Calculated properties

When Heusler ScCo2Sn ((001) in-plane biaxial strain of +3%, no out-of-plane cell relaxation) is calculated with MS1 (remark: doubtful), the total energy per atom referenced to zero strain is 18.45 meV atom⁻¹ and the direction-averaged in-plane stress σ_ip (positive for tension) is 5.582 GPa.

When HoCoO3 (Pnma) is calculated with r2SCAN+U, the mean atomic volume is 10 A^3/atom. In the lab, HoCoO3 (Pnma) shows a volume of 10.27 Å³/atom (diffraction).

When Li3Al2 (R-3m) is calculated with HSE06, the bulk modulus calculated with the HSE06 hybrid functional is 40 GPa, the shear modulus calculated with the HSE06 hybrid functional is 36 GPa and the HSE06 Young's modulus is 84 GPa.

When Lu2MgWO6 (P1) is calculated with r2SCAN+U shifted to the HSE06 gap, the calculated absorption onset energy minus bandgap is 0.07 eV, the direct optical absorption onset E_onset at 10 μm⁻¹ is 4.29 eV, the direct absorption coefficient at 589 nm is 0.31 per μm and the photovoltaic efficiency limit of a 0.5 μm film from direct optical transitions is 9.9 %.